Q: What does r²SCAN give for In4SSe5 (C2/m, monoclinic)?
A: The density of states within about 0.2 eV of the Fermi level is 0.067 states/eV per atom.

Q: What does SCAN give for SSe2Zn3 (Immm, orthorhombic)?
A: The density of states within about 0.2 eV of the Fermi level is 0.185 states/eV per atom.

Q: What does r2SCAN+rVV10 give for Ni3Se4Te2(0 1 0) surface (C2/m, monoclinic) (slab thickness = 7.3 Å)?
A: The density of states within about 0.2 eV of the Fermi level is 0.506 states/eV per atom.

Experiment gives unstrained NpS (Fm-3m) an ordered moment of 0.9 μB (for Np).
Task: estimate the HSE12s result for NpS (Fm-3m) (+0.8% biaxial strain in the (001) plane) (remark: doubtful: the cells may be in different spin or electronic states, so their differences needn't come from the stated change).
Answer: density of states within about 0.2 eV of the Fermi level 1.057 states/eV per atom, spin polarisation near the Fermi level 63.26 %, largest spin moment on one atom 3.587 μB, energy relative to the unstrained cell -25.41 meV/atom and mean in-plane stress, positive in tension 0.187 GPa

Task: estimate the HSE result for lanthanum rhodium nickel arsenide (La2Rh4NiAs3) (P-4m2, tetragonal).
Answer: density of states within about 0.2 eV of the Fermi level 0.357 states/eV per atom

Task: estimate the HSE12s result for intermetallic SrMgAgAl2(0 1 0) surface (Imm2, orthorhombic) (slab thickness = 4.5 Å).
Answer: density of states within about 0.2 eV of the Fermi level 0.544 states/eV per atom

Q: What does WC give for NbV2Al3 (C2/m)?
A: The density of states within about 0.2 eV of the Fermi level is 0.655 states/eV per atom.

Task: estimate the HSEsol result for NbNi2Si2 (I4/mmm).
Answer: density of states within about 0.2 eV of the Fermi level 0.285 states/eV per atom

Q: What does r2SCAN+SOC give for the (110) surface of MoMn2Ga (Fm-3m) (4.1 Å film) (remark: doubtful)?
A: The density of states within about 0.2 eV of the Fermi level is 0.906 states/eV per atom, the largest spin moment on one atom is 3.769 μB and the largest orbital moment on one atom, in size is 0.006 μB.

Task: estimate the GGA-PBEsol result for the (11-20) surface of Pt3Ni4 (R3m) (5.3 Å film).
Answer: density of states within about 0.2 eV of the Fermi level 1.922 states/eV per atom, spin polarisation near the Fermi level -62.27 % and largest spin moment on one atom 0.936 μB

Task: estimate the HSE result for EuIO4P2 (P4/mmm, tetragonal).
Answer: density of states within about 0.2 eV of the Fermi level 0.224 states/eV per atom, spin polarisation near the Fermi level 36.54 % and largest spin moment on one atom 5.984 μB

Task: estimate the TASK result for FeRh2In (P4/mmm) (at 3 GPa).
Answer: density of states within about 0.2 eV of the Fermi level 0.567 states/eV per atom, mean Fermi velocity 3.376 10⁵ m/s, spin polarisation near the Fermi level -45.52 % and largest spin moment on one atom 3.586 μB

Task: estimate the HSE result for intermetallic TaRhNi4 (F-43m, cubic) (-1% (111) biaxial strain).
Answer: density of states within about 0.2 eV of the Fermi level 0.607 states/eV per atom, energy relative to the unstrained cell 3.422 meV/atom and mean in-plane stress, positive in tension -4.727 GPa

Task: estimate the HSE result for intermetallic MoNi4 (I4/m, tetragonal) (-3% (001) biaxial strain).
Answer: density of states within about 0.2 eV of the Fermi level 0.665 states/eV per atom, energy relative to the unstrained cell 17.73 meV/atom and mean in-plane stress, positive in tension -8.895 GPa

Task: estimate the r²SCAN result for TiTaCu5Pt (Pmm2) (-1.2% biaxial strain in the (001) plane).
Answer: density of states within about 0.2 eV of the Fermi level 0.647 states/eV per atom, energy relative to the unstrained cell 2.829 meV/atom and mean in-plane stress, positive in tension -2.777 GPa

Q: What does GGA-PBEsol give for intermetallic PtAu(1 0 0) surface (P4/nmm, tetragonal) (slab thickness = 11.2 Å)?
A: The density of states within about 0.2 eV of the Fermi level is 0.873 states/eV per atom.